Calculations on HfAl4C4 (space group P-3m1) with r2SCAN with spin–orbit coupling (remark: The undoped crystal's own electrons and holes change the coefficient by 10 μV/K or more up to 10²¹ per cm³ at 300 K, up to 10²¹ at 600 K and up to 10²¹ at 900 K, and the second set's often at heavier doping and lower temperature too. Those values, of which some even have their sign reversed, hang on the overlap, and on giving electrons and holes the same relaxation time. r2SCAN can close a real gap) yield an undoped a-axis Seebeck coefficient at 300 K of 1 μV/K and an undoped a-axis Seebeck coefficient at 600 K of 0 μV/K.

With r²SCAN, we obtain for RbVCl₆ (space group C2/m) a mean atomic volume of 29.3 Å^3/atom.

With r²SCAN, we obtain for Ca3Pd8Bi (space group R3m) a formation energy per atom of -0.58 eV per atom.

With r²SCAN, we obtain for BaErAgS₃ (space group C2/m) a single-crystal elastic constant C44 of 38.1 GPa, a single-crystal elastic constant C55 of 23.9 GPa, a single-crystal elastic constant C66 of 28.5 GPa, a single-crystal elastic constant C15 of 2.0 GPa, a single-crystal elastic constant C25 of -1.5 GPa and a single-crystal elastic constant C35 of -2.3 GPa.

With HSE06, we obtain for Na₂AgPS₄ (space group I-4) a mean atomic volume of 22.5 Å^3/atom.

Calculations on Zr2AgAl (space group Pmmm) with r²SCAN yield a real relative permittivity (n² − k²) at 633 nm of -3.2 and an ε_2 at 633 nm of 16.

Calculations on LuSbO₄ (space group I4₁/amd) (lattice fixed to that of LuVO₄) with r²SCAN (remark: doubtful: two programs disagree under PBEsol) yield a theoretical min. direct gap of 3.165 eV.

Calculations on TaMn₄Al (space group F-43m) with r²SCAN yield a per-atom electron population of the occupied Ta(5d) states of 4.2, a centre of gravity of the occupied Ta 5d states with respect to the Fermi energy of -2.47 eV, a per-atom electron population of the occupied Mn(3d) states of 5.9, a centre of gravity of the occupied Mn 3d states with respect to the Fermi energy of -2.34 eV, a per-atom electron population of the occupied Al(3p) states of 2.6 and a centre of gravity of the occupied Al 3p states with respect to the Fermi energy of -3.66 eV.

Calculations on BaCr₂O₄ (space group Pmmn) with HSE06 yield a formation energy per atom of -2.53 eV per atom.

Calculations on K₁₀PbHf₃Mo₁₂O₄₈ (space group R-3) with r²SCAN yield a per-atom electron population of the occupied K(3p) states of 6.0, a VBM-referenced center of mass of the occupied K 3p partial DOS of -11.80 eV, a per-atom electron population of the occupied Pb(6s) states of 1.9, a VBM-referenced center of mass of the occupied Pb 6s partial DOS of -4.79 eV, a per-atom electron population of the occupied Pb(6p) states of 0.8 and a VBM-referenced center of mass of the occupied Pb 6p partial DOS of -3.50 eV.

Calculations on MgCd5Cl12 (space group C2/m) with r2SCAN+rVV10 yield an electron effective mass along [100] of 0.38 m_0, an electron effective mass along b of 0.38 m_0 and an effective electron mass along c* of 0.48 m_0.

With r²SCAN, we obtain for Zr₆FeTe₂ (space group P-62m) an average interband ε_2 from 800 to 2500 nm of 38.9, a mean absorption cross section per unit volume of a small sphere in water at wavelengths from 700 to 1350 nm of 4.5 μm² per μm³ and a mean absorption cross section per unit volume of a small sphere in water at wavelengths from 400 to 700 nm of 13.9 μm² per μm³.

With r²SCAN, we obtain for CaYSeS (space group R3m) a bulk elastic modulus of 72 GPa.

Calculations on LiAlSe₂ (lithium aluminum selenide) (space group Pna2₁) with r²SCAN yield a one-dimensional rms displacement of Li atoms at 0 K of 0.094 Å, a one-dimensional rms displacement of Al atoms at 0 K of 0.053 Å and a one-dimensional rms displacement of Se atoms at 0 K of 0.046 Å.

With r²SCAN, we obtain for CaLa₂Pd (space group Cmcm) a magnetic moment at the Ca site of 0.04 μ_B, a magnetic moment at the La site of 0.11 μ_B and a magnetic moment at the Pd site of 0.03 μ_B.

Calculations on C8H2Ag5N5O9 (space group P-1) with r2SCAN+rVV10 yield a bulk elastic modulus of 40 GPa.

Calculations on Na₄AgTeO₆ (space group C2/c) with r2SCAN shifted to the HSE06 gap yield a 589 nm refractive index along an indicatrix axis inclined at 17° to a of 1.87, a refractive index along the b axis at 589 nm of 1.98 and a 589 nm refractive index for polarization 30° off the c-axis of 2.25.

With r2SCAN+rVV10, we obtain for Cs(C₂HO₄)(C₂H₂O₄)·2H₂O (space group P-1) an energy above the hull (EAH) of 53 meV atom⁻¹, a cohesive energy E_c of 4.69 eV per atom and a ρ of 2.52 g/cm3.

Calculations on Bi₂OSe₂ (space group P4/nmm) with an optimally tuned hybrid (PBE-based) yield an optimally tuned α_SR of 22.9 % and a WF spread Ω for the orbital used to tune the hybrid of 3.72 Å².

Calculations on Sr₂(CN₂)F₂ (space group P-3m1) with r²SCAN (remark: without LO-TO splitting) yield a top zone-centre optical mode of 2119 cm-1.

Calculations on Heusler Co₂MnSi with MACE-MPA-0 (a learned potential that was trained on PBE), at its own relaxed structure and not DFT's yield a mean atomic volume of 11.0 Å^3/atom. When it is measured, the volume is 11.09 Å³/atom (diffraction).

Calculations on GaSnIO6 (space group P312) with r²SCAN (remark: doubtful: two programs disagree under PBEsol) yield an ε(0) of 48.4.

Calculations on AcBeZrN3 (space group P21/m) with r2SCAN shifted to the HSE06 gap yield a refractive index along the a axis at 589 nm of 2.85, a RI (λ = 589 nm, ⊥ ab plane) of 2.93 and a refractive index along the b axis at 589 nm of 3.18.

With r2SCAN with HSE06 band edges, we obtain for a carbon dopant on an oxygen site in Sc₆WO₁₂ (space group R-3) (frac. coords [0.02, 0.18, 0.88], Wyckoff symbol 18f) (remark: further charges may be stable) an emission FWHM at 300 K for hole capture in charge state 0 of 0.71 eV.

With MACE-MPA-0 (machine-learned potential), we obtain for SrRhNiBiSb (space group P4/nmm) ([100], [001] shear strain component = +6.75%) an E(ε) − E(0) of 8.106 meV atom⁻¹ and a tangential stress of 1.823 GPa.

With r²SCAN, we obtain for YCuGa5 (space group P4/mmm) a density of states at the Fermi energy of 0.34 per eV per atom.

With r2SCANh, of the electrons alone, at long wavelengths, we obtain for LiNb₃O₈ (lithium triniobate) (space group P2₁/c) a double refraction of 0.098 and an index of refraction (n) of 2.208.

With r²SCAN, we obtain for Ca2Pd2Al (space group C2/c) an Al quadrupolar coupling constant C_Q (absolute value) of 6.00 MHz and a highest ν_NQR(Al) of 1.75 MHz.

Calculations on AgIn2Te4 (space group I-4) with r2SCAN+rVV10 yield a bulk resistivity times mean free path along the axis where the product is largest of 29.2 ×10⁻¹⁶ Ω m².

Calculations on SrCu4Ga6 (space group P-6m2) with r²SCAN yield a density of states at the Fermi energy of 0.28 per eV per atom.

With AM05, we obtain for the (010) surface of Pd2AsTe (space group P21/c) (9.7 Å film) (remark: doubtful: it includes the strain energy of another functional's geometry) a surface energy of 0.84 J m⁻².

Calculations on RuSeF (space group P3m1) (lattice fixed to that of RuSF) with rVV10 (remark: without LO-TO splitting) yield a top zone-centre optical mode of 299 cm-1.